Compound & Symmetry & System & Functional & Remark & Result & experiment \\
\hline
γ-Ca3P2O8 & - & - & r²SCAN & - & V/N 11.4 A^3/atom & volume 11.42 Å³/atom (diffraction) \\
orthorhombic Bi3BO6 & Pnma & - & r²SCAN & - & conduction-band effective mass 1.10 m_0 & - \\
trigonal OsMgPbO6 & P312 & - & r²SCAN & - & ρλ along the worst axis 152 ×10⁻¹⁶ Ω m² & - \\
Cs11RbO3 & Pmn21 & - & r2SCAN+rVV10 & - & electric field gradient (EFG) V_zz at rubidium nuclei 1.01 ×10²¹ V/m²; asymmetry parameter η of the Rb EFG tensor 0.40; unsigned quadrupole coupling constant (QCC) of Rb 3.27 MHz; highest-frequency Rb NQR line 1.68 MHz & - \\
monoclinic Ba(BrO3)2·H2O & C2/c & electron carriers & r2SCAN + spin-orbit coupling & - & S at carrier concentration 1e+18 cm⁻³ and T = 600 K -714 uV/K; S at carrier concentration 1e+19 cm⁻³ and T = 600 K -516 uV/K; S at carrier concentration 1e+20 cm⁻³ and T = 600 K -318 uV/K; S at carrier concentration 1e+21 cm⁻³ and T = 600 K -128 uV/K & - \\
cubic RhIr3 & Pm-3m & - & r²SCAN & - & N(E) within ~0.2 eV of E_F 1.006 states/eV per atom & - \\
rhombohedral Zr3HfS8 & R-3m & p-type carriers & r2SCAN + spin-orbit coupling & The undoped crystal's own electrons and holes change the coefficient by 10 μV/K or more up to 10¹⁸ per cm³ at 900 K, and the second set's often at heavier doping and lower temperature too. Those values hang on the gap, and on giving electrons and holes the same relaxation time. r2SCAN usually makes a gap too narrow. HSE06 gives these bands a gap of 1.60 eV & highest power factor normalised by the relaxation time at 300 K 14 ×10¹⁰ W/(m K² s); highest power factor normalised by the relaxation time at 600 K 35 ×10¹⁰ W/(m K² s); highest power factor normalised by the relaxation time at 900 K 61 ×10¹⁰ W/(m K² s) & - \\
orthorhombic NbHf4Ge4 & Pnma & - & r²SCAN & - & formation energy from the elements -0.77 eV per atom & - \\
HTT NiLa2O4 & - & (103) surface plane, terminated by half a layer of O over O and La, from the bulk band edges & r2SCAN+U & - & surface electron affinity χ 2.91 eV & - \\
gamma-InSe & R3m & p-type carriers & PBEsol on HSE06 bands + spin-orbit coupling & - & drift mobility along the a axis at 300 K 48 cm²/(V s); carrier drift mobility in the c direction at 300 K 360 cm²/(V s) & - \\
alpha-PbO2-type MgF2 & - & at 300 kelvin & r²SCAN & - & κ_L 14 W/m-K; lattice thermal conductivity κ_pure of isotopically pure material 14 W/m-K; lattice thermal conductivity of a polycrystal with 100 nm grains 11 W/m-K; lattice component of thermal diffusivity 4.6 mm²/s; C_V/V 3.12 MJ/(m³ K); heat-capacity-weighted anharmonic phonon linewidth as a percentage of frequency 1.1 & MgF2 (P42/mnm): thermal conductivity 15 W/(m K) (293 K) \\
monoclinic In2Na2Te3S & C2 & - & r2SCAN + spin-orbit coupling & - & r2SCAN gap with SOC 1.79 eV & - \\
tetragonal InNi4La2As3 & P-4m2 & - & r²SCAN & - & R at λ = 450 nm 42 %; R at λ = 550 nm 45 %; R at λ = 633 nm 48 %; R at λ = 650 nm 47 % & - \\
SrCa3Mn4O12 & Pm & - & r2SCAN+U & - & second-order elastic constant C44 123 GPa; second-order elastic constant C55 106 GPa; second-order elastic constant C66 118 GPa; second-order elastic constant C15 1.7 GPa; second-order elastic constant C25 3.9 GPa; second-order elastic constant C35 2.5 GPa & - \\
Fm-3m NbC(100)/I4_1/amd ThSiO4(110) stack & - & - & r2SCAN+rVV10 & - & shortest interatomic distance across the interface 2.24 Å; dipole-induced potential shift at the interface -0.09 eV & - \\
monoclinic Be2PH & P2_1/m & element: P & r2SCAN-L & - & mean σ_iso(³¹P) 800 ppm; site-to-site variation in ³¹P NMR shielding 0 ppm & - \\
orthorhombic Hg2KBSe2S2 & Pmn2_1 & - & SevenNet-l3i5 (machine-learned potential) & - & wavenumber of the lowest-lying optical phonon at the Brillouin zone centre (negative if imaginary) 20.22 1/cm & - \\
orthorhombic IrCa2O4 & Pbca & - & r²SCAN & - & second-order elastic constant C44 59.8 GPa; second-order elastic constant C55 65.9 GPa; second-order elastic constant C66 91.5 GPa & - \\
TlNiInF6 & P312 & on the lattice of TlNiGaF6 & PBEsol+DMFT & - & maximum long-time d-shell magnetic moment in the paramagnetic phase 1.925 Bohr magnetons; largest unscreened (instantaneous) d-shell local moment 1.944 Bohr magnetons & - \\
hexagonal AlGaSe2 & P-6m2 & - & G0W0 from r2SCAN (with r2SCAN's spin-orbit coupling added) & - & theoretical minimum direct band gap (G0W0+SOC) 2.63 eV; theoretical difference between the direct and fundamental band gaps (G0W0+SOC) 0.35 eV & - \\
monoclinic IrRu2 & C2/m & - & r²SCAN & - & unscreened Drude plasma frequency ħω_p 8.06 eV; minimum unscreened plasma energy over polarizations 7.34 eV; lowest-energy plasmon 9.90 eV; total solar absorptance of an opaque surface 28 %; luminous transmittance T_lum for a 10 nm thin film 6 %; width of the photon-energy range with hyperbolic dispersion 0.00 eV & - \\
orthorhombic Cu5CsS3 & Pmma & - & r²SCAN & - & bulk-to-shear modulus ratio 2.50; longitudinal sound velocity 3.42 km/s; shear sound velocity 1.75 km/s; average acoustic velocity 1.96 km/s; T_D 220 K; theoretical minimum κ_L 0.55 W/m-K & - \\
BaSr5Te6 & C2/m & electrons & HSE06 + spin-orbit coupling & - & highest power factor normalised by the relaxation time at 300 K 10 ×10¹⁰ W/(m K² s); highest power factor normalised by the relaxation time at 600 K 26 ×10¹⁰ W/(m K² s); highest power factor normalised by the relaxation time at 900 K 44 ×10¹⁰ W/(m K² s) & - \\
tetragonal Pd2ScSb & I4/mmm & - & r²SCAN & - & interband contribution to ε_2 at 0.5 eV 25; interband contribution to ε_2 at 0.75 eV 26; interband contribution to ε_2 at 1 eV 25; interband contribution to ε_2 at 1.25 eV 25; interband contribution to ε_2 at 1.5 eV 32; interband contribution to ε_2 at 2 eV 24 & - \\
monoclinic HgSbP & Cm & +0.8% [010] uniaxial strain & HSE12s & - & N(E) within ~0.2 eV of E_F 0.080 states/eV per atom & - \\
hexagonal La2O2S & - & geometry: r2SCAN & DD-r2SCANH with spin-orbit coupling & - & theoretical E_g 4.67 eV & - \\
trigonal PaHg2AgBr6 & P-3m1 & - & HSE06 & - & theoretical direct gap E_g^dir 1.90 eV; theoretical energy gap including spin-orbit interaction 1.73 eV; theoretical direct gap E_g,dir with spin-orbit coupling included 1.78 eV & - \\
In0.9375Ga0.0625As0.9375Sb0.0625/In0.5Al0.5As0.8125Sb0.1875 heterojunction, coherently strained to (001)-oriented InAs & - & - & HSE06 + spin-orbit coupling & - & conduction band offset of the second layer with respect to the first layer 0.650 eV; valence band offset of the first layer with respect to the second layer 0.0866 eV; theoretical band gap E_g of the first layer 0.202 eV; theoretical band gap E_g of the second layer 0.939 eV & - \\
cubic Hg4RaF12 & Im-3m & - & r²SCAN & - & g(E_F) 0.28 per eV per atom & - \\
tetragonal NH4I & P4/nmm & - & HSE06 & - & theoretical direct gap E_g^dir 4.70 eV; theoretical energy gap including spin-orbit interaction 4.56 eV; theoretical direct gap E_g,dir with spin-orbit coupling included 4.56 eV & - \\
Cs2Cd2Se2S & C2/m & - & r2SCAN+rVV10 & - & m_e* along b 0.24 m_0; electron m* at 9° relative to the a axis 0.25 m_0; electron effective mass at 9° from c* 0.36 m_0 & - \\
cubic PdPt7 & Fm-3m & - & PBEsol & - & N(E) within ~0.2 eV of E_F 1.830 states/eV per atom; shear modulus (VRH average) 71.27 GPa; Young's modulus (Voigt–Reuss–Hill average) 197.1 GPa; second-order elastic constant C11 348.3 GPa; second-order elastic constant C12 246.6 GPa; second-order elastic constant C44 89.35 GPa & - \\